First-principles data

| Compound | Symmetry | System | Method | Remark | Result | experiment |
|---|---|---|---|---|---|---|
| CrB-type CaSi | - | - | DFT-PBEsol | - | cell parameter a 4.474 Å; unit cell dimension b 10.65 Å; length of lattice vector c 3.863 Å; theoretical density 2.459 g/cm³; ⟨d<sub>NN</sub>⟩ 2.740 Å | a = 4.59, b = 10.795, c = 3.91 Å (diffraction, on the paper's own axes), density 2.39 g/cm³ |
| LiBSiO<sub>4</sub> | I-4 | under biaxial strain of +1.6% in the (001) plane | DFT-PBEsol | - | cell parameter a 4.477 Å; length of lattice vector c 6.744 Å; theoretical density 2.698 g/cm³; ⟨d<sub>NN</sub>⟩ 1.581 Å; min. Li–1NN distance 2.051 Å; longest Li–X distance (X = first-shell neighbor) 2.051 Å | unstrained LiBSiO4 (I-4): a = 4.379, c = 6.778 Å (single crystal, single-crystal diffraction) |
| beta-Sn | I41/amd | - | DFT-PBEsol | - | cell parameter a 5.829 Å; length of lattice vector c 3.163 Å; theoretical density 7.338 g/cm³; ⟨d<sub>NN</sub>⟩ 3.020 Å | a = 5.82, c = 3.16 Å (white tin (tetragonal)), density 7.3 g/cm³ (white tin, 293 K) |
| CsCl-type AlCo | - | - | DFT-PBEsol | - | cell parameter a 2.823 Å; theoretical density 6.344 g/cm³; ⟨d<sub>NN</sub>⟩ 2.444 Å | a = 2.862 Å (CsCl type), density 6.14 g/cm³ (B2, from lattice parameters) |
| yttrium ruthenium silicide YRu<sub>2</sub>Si<sub>2</sub> | Fmmm | - | DFT-PBEsol | - | cell parameter a 5.849 Å; unit cell dimension b 5.847 Å; length of lattice vector c 9.506 Å; theoretical density 7.094 g/cm³; ⟨d<sub>NN</sub>⟩ 2.515 Å; Y–neighbour distance averaged over the 18 closest atoms 3.202 Å | - |
| InAlAs2 | R3m | - | DFT-PBE | - | cell parameter a 4.210 Å; length of lattice vector c 20.66 Å; theoretical density 4.582 g/cm³; ⟨d<sub>NN</sub>⟩ 2.528 Å; As–neighbour distance averaged over the 4 closest atoms 2.581 Å | - |
| kotulskite (PdTe) | P6<sub>3</sub>/mmc | - | DFT-PBEsol | - | cell parameter a 4.160 Å; length of lattice vector c 5.611 Å; theoretical density 9.244 g/cm³; ⟨d<sub>NN</sub>⟩ 2.781 Å | a = 4.153, c = 5.673 Å (hexagonal NiAs-type, 300 K, powder XRD), density 9.18 g/cm³ (kotulskite, nickeline type) |
| barium mercury hydride Ba<sub>2</sub>HgH<sub>6</sub> | I4/mmm | - | DFT (r2SCAN) | - | cell parameter a 4.375 Å; length of lattice vector c 14.13 Å; theoretical density 5.908 g/cm³; ⟨d<sub>NN</sub>⟩ 2.250 Å | - |
| LiMg2Pt | Fm-3m | - | DFT-PBE | - | cell parameter a 6.424 Å; theoretical density 6.279 g/cm³; ⟨d<sub>NN</sub>⟩ 2.782 Å; min. Li–1NN distance 2.782 Å; longest Li–X distance (X = first-shell neighbor) 2.782 Å | - |
| Cs2CuInBr6 | I4/mmm | +1.5% biaxial strain in the (110) plane | DFT-PBE | - | cell parameter a 8.118 Å; length of lattice vector c 10.81 Å; theoretical density 4.305 g/cm³; ⟨d<sub>NN</sub>⟩ 2.827 Å; min. Cu–1NN distance 2.359 Å; longest Cu–X distance (X = first-shell neighbor) 2.359 Å | - |
| CaB6 | Pm-3m | - | DFT-PBEsol | - | cell parameter a 4.127 Å; theoretical density 2.478 g/cm³; ⟨d<sub>NN</sub>⟩ 1.858 Å | a = 4.15 Å (CaB6 type (D21)), density 2.43 g/cm³ (D2_1) |
| AlGa<sub>2</sub>BN<sub>4</sub> | P-42m | under biaxial strain of +1.5% in the (001) plane | DFT-PBEsol | - | cell parameter a 4.317 Å; length of lattice vector c 4.175 Å; theoretical density 4.979 g/cm³; ⟨d<sub>NN</sub>⟩ 1.750 Å; min. Al–1NN distance 1.899 Å; longest Al–X distance (X = first-shell neighbor) 1.899 Å | - |
| Mn<sub>6</sub>BP | C2 | - | DFT-PBE | - | cell parameter a 12.16 Å; unit cell dimension b 4.303 Å; length of lattice vector c 8.578 Å; lattice parameter β (conventional cell) 132.5 deg | - |
| lead titanium tin oxide Pb<sub>2</sub>TiSnO<sub>6</sub> | Pmm2 | under biaxial strain of -1.2% in the (001) plane | DFT-PBEsol | - | cell parameter a 3.950 Å; unit cell dimension b 7.833 Å; length of lattice vector c 4.234 Å; theoretical density 8.582 g/cm³; ⟨d<sub>NN</sub>⟩ 2.040 Å; min. O–1NN distance 1.763 Å | - |
| D022 Al<sub>3</sub>Ti | - | -2% strain applied along the [110] axis | DFT-PBEsol | - | cell parameter a 3.779 Å; length of lattice vector c 8.583 Å; theoretical density 3.491 g/cm³; ⟨d<sub>NN</sub>⟩ 2.645 Å; min. Al–1NN distance 2.645 Å; longest Al–X distance (X = first-shell neighbor) 2.859 Å | unstrained Al3Ti (D0_22, I4/mmm): density 3.45 g/cm³; unstrained Al3Ti (Al3Ti type (DO22), I4/mmm): a = 3.85, c = 8.6 Å |
| zinc telluride ZnTe | F-43m | - | DFT-PBEsol | - | cell parameter a 6.069 Å; theoretical density 5.736 g/cm³; ⟨d<sub>NN</sub>⟩ 2.628 Å; min. Te–1NN distance 2.628 Å; longest Te–X distance (X = first-shell neighbor) 2.628 Å | a = 6.104 Å (300 K), density 5.51 g/cm³ (cubic, 298 K) |
| Cr2AlB2 | Cmmm | +1% biaxial strain in the (100) plane | DFT-PBEsol | - | cell parameter a 2.890 Å; unit cell dimension b 11.09 Å; length of lattice vector c 2.930 Å; theoretical density 5.398 g/cm³; ⟨d<sub>NN</sub>⟩ 2.016 Å; min. Cr–1NN distance 2.151 Å | Cr2AlB2 (Cmmm): a = 2.939, b = 11.06, c = 2.971 Å (powder X-ray diffraction, on the paper's own axes) |
| PdTe2 | P-3m1 | +0.8% biaxial strain in the (0001) plane | DFT-PBEsol | - | cell parameter a 4.073 Å; length of lattice vector c 5.019 Å; theoretical density 8.327 g/cm³; ⟨d<sub>NN</sub>⟩ 2.704 Å; min. Te–1NN distance 2.704 Å; longest Te–X distance (X = first-shell neighbor) 2.704 Å | unstrained PdTe2 (CdI2 type, P-3m1): density 8.29 g/cm³ (polycrystal); unstrained PdTe2 (P-3m1): a = 4.03, c = 5.12 Å |
| L10 CuAu | - | at a pressure of 12 GPa | DFT-PBEsol | - | cell parameter a 2.776 Å; length of lattice vector c 3.475 Å; theoretical density 16.15 g/cm³; ⟨d<sub>NN</sub>⟩ 2.621 Å; min. Au–1NN distance 2.621 Å; longest Au–X distance (X = first-shell neighbor) 2.776 Å | CuAu (tetra-auricupride, P4/mmm) at ambient pressure: density 15.03 g/cm³; CuAu (P4/mmm) at ambient pressure: a = 2.8, c = 3.67 Å (X-ray diffraction) |
| cubic BAs | F-43m | under biaxial strain of +2.4% in the (111) plane | DFT-PBEsol | - | cell parameter a 4.842 Å; theoretical density 5.018 g/cm³; ⟨d<sub>NN</sub>⟩ 2.070 Å; min. B–1NN distance 2.070 Å; longest B–X distance (X = first-shell neighbor) 2.106 Å; out-of-plane strain normal to (111) -0.560 % | unstrained BAs (F-43m): density 5.22 g/cm³; unstrained BAs (cubic, F-43m): a = 4.777 Å (298 K) |
| LiAsF<sub>6</sub> | R-3 | - | DFT-PBEsol | doubtful | cell parameter a 5.021 Å | a = 5.016, c = 13.028 Å (powder XRD) |
| Cs<sub>2</sub>TeI<sub>6</sub> | Fm-3m | at a pressure of 0.5 GPa | DFT (r2SCAN) | - | cell parameter a 11.74 Å; theoretical density 4.745 g/cm³; ⟨d<sub>NN</sub>⟩ 3.215 Å; min. Te–1NN distance 2.948 Å; longest Te–X distance (X = first-shell neighbor) 2.948 Å; relative change in volume ΔV/V<sub>0</sub> -3.979 % | Cs2TeI6 (cubic, Fm-3m) at ambient pressure: a = 11.72 Å, density 4.7 g/cm³ |
| ordered Ga<sub>0.5</sub>Al<sub>0.5</sub>P | P3m1 | under biaxial strain of -1% in the (0001) plane | DFT-PBEsol | - | cell parameter a 3.808 Å; length of lattice vector c 6.363 Å; theoretical density 3.296 g/cm³; ⟨d<sub>NN</sub>⟩ 2.345 Å; min. Al–1NN distance 2.344 Å; longest Al–X distance (X = first-shell neighbor) 2.373 Å | - |
| 2H-Ag | - | under biaxial strain of -0.5% in the (0001) plane | DFT-PBEsol | - | cell parameter a 2.857 Å; length of lattice vector c 4.701 Å; theoretical density 10.78 g/cm³; ⟨d<sub>NN</sub>⟩ 2.857 Å; min. Ag–1NN distance 2.857 Å; longest Ag–X distance (X = first-shell neighbor) 2.872 Å | unstrained Ag (Fm-3m): density 10.5 g/cm³ (pure); unstrained Ag (P63/mmc): a = 2.93, c = 4.79 Å (diffraction) |
| barium silicide BaSi | Cmcm | - | DFT-PBEsol | - | cell parameter a 4.950 Å; unit cell dimension b 11.89 Å; length of lattice vector c 4.081 Å; theoretical density 4.573 g/cm³; ⟨d<sub>NN</sub>⟩ 2.910 Å | a = 5.028, b = 11.929, c = 4.131 Å (diffraction, on the paper's own axes), density 4.433 g/cm³ (X-ray) |
| ordered Zr<sub>0.5</sub>Ti<sub>0.5</sub>Si<sub>2</sub> | Amm2 | - | DFT-PBEsol | - | cell parameter a 3.607 Å; unit cell dimension b 3.593 Å; length of lattice vector c 14.02 Å | - |
| ordered ZnS<sub>0.8</sub>Se<sub>0.2</sub> | Imm2 | - | DFT (r2SCAN) | - | cell parameter a 3.851 Å; unit cell dimension b 19.25 Å; length of lattice vector c 5.435 Å; theoretical density 4.403 g/cm³; ⟨d<sub>NN</sub>⟩ 2.342 Å; minimum nearest-neighbour distance 2.329 Å | - |
| rock-salt LuS | Fm-3m | - | DFT-PBEsol | - | cell parameter a 5.314 Å; theoretical density 9.163 g/cm³; ⟨d<sub>NN</sub>⟩ 2.657 Å; Lu–neighbour distance averaged over the 6 closest atoms 2.657 Å | a = 5.356 Å (diffraction) |
| Ta | Im-3m | at 3 GPa | DFT-PBEsol | - | cell parameter a 3.266 Å; theoretical density 17.25 g/cm³; ⟨d<sub>NN</sub>⟩ 2.829 Å; min. Ta–1NN distance 2.829 Å; longest Ta–X distance (X = first-shell neighbor) 2.829 Å; relative change in volume ΔV/V<sub>0</sub> -1.372 % | Ta (Im-3m) at ambient pressure: density 16.4 g/cm³ (298 K); Ta (bcc, Im-3m) at ambient pressure: a = 3.3 Å (298 K) |
| delafossite InAgO<sub>2</sub> | - | under biaxial strain of +3% in the (0001) plane | DFT-PBEsol | - | cell parameter a 3.373 Å; length of lattice vector c 18.52 Å; theoretical density 6.955 g/cm³; ⟨d<sub>NN</sub>⟩ 2.096 Å; min. O–1NN distance 2.062 Å; longest O–X distance (X = first-shell neighbor) 2.200 Å | unstrained InAgO2 (3-layer polytype, R-3m): a = 3.276, c = 18.875 Å (powder X-ray diffraction) |
| zinc blende CdTe | - | - | DFT-PBEsol | - | cell parameter a 6.502 Å; theoretical density 5.800 g/cm³; ⟨d<sub>NN</sub>⟩ 2.815 Å | a = 6.48 Å (zincblende, 300 K), density 5.87 g/cm³ (zincblende) |
| Ta-Mo-Cu-Al compound TaMoCuAl<sub>5</sub> | P4/mmm | Sn-on-Al substitution (next to 6 Al, 2 Cu, 2 Mo and 2 Ta), site fraction 1/20 | DFT-PBEsol | - | cell parameter a 3.798 Å; length of lattice vector c 8.368 Å; average distance from the dopant site to its 12 nearest neighbors 2.846 Å; ΔV<sub>atom</sub>/V<sub>atom</sub> 1.166 % | - |